Computed values

optB88-vdW predicts that monoclinic Ge<sub>2</sub>LuO<sub>7</sub>Sc (C2) (remark: doubtful: it includes the strain energy of another functional's geometry) has a formation energy per atom of -2.69 eV atom⁻¹. r2SCAN+U predicts that rhombohedral FeMn<sub>2</sub>O<sub>6</sub>Ta (R3) has a formation energy per atom of -2.39 eV atom⁻¹. DFT-HSE06 predicts that orthorhombic Co<sub>3</sub>Mn<sub>2</sub>Tl (Cmmm) (remark: doubtful: it relaxed to a cell whose proportions differ from the given one's by over 8%) has a formation energy per atom of 0.00 eV atom⁻¹. DFT-HSE06 predicts that tetragonal Cu<sub>2</sub>Sc (I4/mmm) has a formation energy per atom of -0.25 eV atom⁻¹. DFT-HSE06 predicts that orthorhombic HgO<sub>4</sub>S (Pmn2<sub>1</sub>) has a formation energy per atom of -1.07 eV atom⁻¹. In the lab, it shows a formation enthalpy of -707.4 kJ/mol (powder, standard thermochemical table). TPSS predicts that cubic Ca<sub>2</sub>NiPd (Fm-3m) has a formation energy per atom of -0.22 eV atom⁻¹. PET-OMAD-S (machine-learned potential) gives PbMg4TeS2Se2 (Cm) a formation energy per atom of -1.07 eV atom⁻¹. DFT-r2SCAN gives orthorhombic B<sub>4</sub>Ir<sub>4</sub>La<sub>2</sub>Rh (Fmmm) a formation energy per atom of -0.79 eV atom⁻¹. r2SCAN+rVV10 gives rhombohedral Cl<sub>6</sub>CsIn<sub>2</sub>Y (R3) a formation energy per atom of -1.93 eV atom⁻¹. HSE06+D3(BJ) gives trigonal F<sub>2</sub>O<sub>3</sub>S<sub>2</sub>Sn (P3<sub>1</sub>21) (remark: doubtful: it includes the strain energy of another functional's geometry) a formation energy per atom of -1.20 eV atom⁻¹. DFT-r2SCAN predicts that orthorhombic Au<sub>5</sub>Pd<sub>3</sub> (Cmmm) has a formation energy per atom of -0.10 eV atom⁻¹. DFT-r2SCAN gives monoclinic Fe<sub>3</sub>HfZn<sub>9</sub> (C2/m) a formation energy per atom of -0.04 eV atom⁻¹.